Simulation summary

| Formula | Symmetry | Case | expt. | Theory | Remark | Result |
|---|---|---|---|---|---|---|
| LiNbO3-type ZnTiO3 | - | uniaxial strain ∥ [0001]: +2.4% | - | HSE06+BSE | - | exciton binding energy (lowest direct state) 0.501 eV; energy of the first bright exciton 4.215 eV; BSE refractive index at 589 nm 2.419 |
| Mg2PbSiAs4 | I-4, No. 82 | - | - | SevenNet-l3i5 (machine-learned potential) | - | lowest zone-center optical phonon frequency (negative if imaginary) 54.38 cm^-1 |
| La3AlO6 | Cmc2_1, No. 36 | - | - | DFT (r2SCAN) | signs depend on the cell's orientation | ionic Pockels tensor component r51^ion -1.30 pm/V; ionic Pockels tensor component r13^ion -1.06 pm/V; ionic Pockels tensor component r23^ion -1.20 pm/V; ionic Pockels tensor component r33^ion 0.02 pm/V; ionic Pockels tensor component r42^ion -0.17 pm/V |
| YCoGa4 | Pmma, No. 51 | - | - | DFT (r2SCAN) | - | V/N 16.6 Å^3/atom |
| C18H14BrNO | P2_1, No. 4 | - | - | r2SCAN+rVV10 shifted to the HSE06 gap | - | computed onset energy in excess of the band gap Eg 0.02 eV; direct optical absorption onset E_onset at 10 μm⁻¹ 2.49 eV; α_dir(589 nm) 0.00 per μm; ideal solar cell efficiency for a 0.5 μm thick absorber with direct absorption only 12.7 % |
| rock-salt MgO(100) on top of cubic ScNiBi(110) | - | - | - | r2SCAN+rVV10 with HSE06 band edges | - | valence band step from ScNiBi to MgO -4.24 eV; conduction band step from ScNiBi to MgO 2.25 eV |
| Ca5(BO3)3F | Cm | - | a = 8.129, b = 16.051, c = 3.539 Å (diffraction structure determination, on the paper's own axes) | DFT (r2SCAN) | - | lattice constant a 8.118 Å; lattice constant b 16.031 Å; lattice parameter c 3.531 Å; lattice parameter β 100.79 degrees |
| Sn2Se3 | P-3m1, No. 164 | - | - | DFT (r2SCAN) | - | energy of the highest-frequency phonon mode 26 meV |
| In7P5As2 | I-4m2, No. 119 | +4.5% biaxial strain parallel to (100), zero out-of-plane strain | - | hybrid DFT (HSE06) | - | computed band gap 0.36 eV |
| CsBe4As3 | P4/mmm, No. 123 | - | - | MACE-MPA-0 (machine-learned potential) | - | E_form -0.22 eV atom⁻¹ |
| CaMg2WN4 | Pmn2_1, No. 31 | T = 600 K | - | DFT (r2SCAN) | - | lattice thermal conductivity κL in the a direction 9.8 W/(m·K); LTC along the b-axis 6.0 W/(m·K); c-axis lattice thermal conductivity 7.8 W/(m·K) |
| TiAsTe | Immm, No. 71 | (013) face, Te-terminated, with Ti, As and Te beneath | - | DFT (r2SCAN) | - | WF 5.16 eV |
| V6CrFe | Cmmm, No. 65 | - | - | DFT (r2SCAN) | - | bulk modulus K 163 GPa |
| B2 LaMg | - | - | - | DFT (r2SCAN) | - | DOS(EF) 1.07 per eV per atom |
| MgCd2Se3 | P-3m1, No. 164 | - | - | PET-OMAD-S (machine-learned potential) | - | bulk modulus K 67 GPa |
| U2Ni2Sn | P4/mbm | - | - | DFT (r2SCAN) | metallic, and in good metals electrons carry most of the heat | bulk-to-shear modulus ratio 2.76; longitudinal sound velocity 3.67 km/s; transverse sound velocity 1.81 km/s; average sound speed v_avg 2.04 km/s; Debye characteristic temperature 225 K; glass limit of κ_lat 0.56 W/(m·K) |